Experimental results

In the laboratory, W2Ga5 (Hg5Mn2 type, tetragonal, P4/mbm, 14 atoms per cell, synthesised at 77 kbar) shows a unit cell volume of 214.1 Å³.
In the laboratory, Rb2TiSi6O15 (Cc, 96 atoms per cell, diffraction) shows a unit cell volume of 1358 Å³.
According to lab measurements, Ag2HC2S2N2Cl (P21/c, 40 atoms per cell, 291 K, diffraction) has a unit cell volume of 682.7 Å³.
In the laboratory, BaS (face-centered cubic, Fm-3m, Z = 4) shows a unit cell volume of 258.5 Å³.
According to lab measurements, MnCu2SnS4 (I-42m, Z = 2, single crystal, 15.2 K, single-crystal neutron diffraction) has a unit cell volume of 328 Å³.
In the laboratory, IrGe4 (P3121, Z = 3, 290 K, X-ray diffraction) shows a unit cell volume of 258.3 Å³.
In the laboratory, LaRh3B2 (hexagonal kagome-layered structure, P6/mmm, Z = 1, powder X-ray diffraction refinement) shows a unit cell volume of 81.74 Å³.
According to lab measurements, CaCO3 (calcite, R-3c, hexagonal axes, Z = 6) has a unit cell volume of 365.6 Å³.
In the laboratory, ErVO4 (zircon, I41/amd, Z = 4) shows a unit cell volume of 316.5 Å³.
According to lab measurements, Fe2SiO4 (Fd-3m, Z = 8, 293 K, diffraction) has a unit cell volume of 558.9 Å³.
In the laboratory, SnO2 (tetragonal, P42/mnm, 6 atoms per cell) shows a unit cell volume of 71.47 Å³.
In the laboratory, PrSn3 (L1_2, Pm-3m, Z = 1) shows a unit cell volume of 104.9 Å³.
In the laboratory, LiZn (Fd-3m, Z = 8, diffraction) shows a unit cell volume of 242.3 Å³.
According to lab measurements, Rb3Ti3P5O20 (orthorhombic, Pca21, 124 atoms per cell, single crystal, 296.15 K, single-crystal XRD) has a unit cell volume of 1706 Å³.
In the laboratory, BaU11Ge2O38 (P-31c, Z = 2, 296 K, diffraction) shows a unit cell volume of 1546 Å³.
In the laboratory, Mo3P (I-42m, Z = 8, 173 K, diffraction) shows a unit cell volume of 462.6 Å³.
According to lab measurements, BaB2S4 (Cc, 28 atoms per cell, diffraction) has a unit cell volume of 587.6 Å³.
In the laboratory, Ni2SiO4 (olivine, Pnma, Z = 4, single crystal, 300 K, Pbnm setting, single-crystal XRD) shows a unit cell volume of 283.3 Å³.
According to lab measurements, AgI (P63mc, Z = 2, single crystal, 295 K, single-crystal X-ray diffraction) has a unit cell volume of 137.5 Å³.
In the laboratory, SrCoO3 (Pm-3m, 5 atoms per cell, diffraction) shows a unit cell volume of 56.13 Å³.
In the laboratory, CdI2 (R-3m, hexagonal axes, Z = 15, diffraction) shows a unit cell volume of 1596 Å³.
In the laboratory, Na2Te (Fm-3m, Z = 4, diffraction) shows a unit cell volume of 389 Å³.
In the laboratory, CoV2O4 (cubic spinel, Fd-3m, 56 atoms per cell, powder, diffraction) shows a unit cell volume of 594.2 Å³.
In the laboratory, PtSe2 (CdI2 type, P-3m1, 3 atoms per cell, 776 K) shows a unit cell volume of 61.99 Å³.
In the laboratory, Na3As (Na3As type, P63/mmc, 8 atoms per cell) shows a unit cell volume of 201.5 Å³.
According to lab measurements, FeSc2S4 (normal cubic spinel, Fd-3m, 56 atoms per cell, powder X-ray diffraction) has a unit cell volume of 1161 Å³.
According to lab measurements, BaY2Si3O10 (P21/m, Z = 2, 293 K, diffraction) has a unit cell volume of 432.3 Å³.
According to lab measurements, Be12Mo (D2b, I4/mmm, 26 atoms per cell) has a unit cell volume of 222.6 Å³.
In the laboratory, AuGa2 (cubic, Fm-3m, Z = 4) shows a unit cell volume of 226.4 Å³.
In the laboratory, Sr2TaInO6 (P21/c, 20 atoms per cell, diffraction) shows a unit cell volume of 266.9 Å³.
In the laboratory, C9H8O3 (P-1, 40 atoms per cell, 223 K, diffraction) shows a unit cell volume of 382.9 Å³.
In the laboratory, Re3Se4Br (P21/c, Z = 4, diffraction) shows a unit cell volume of 785.6 Å³.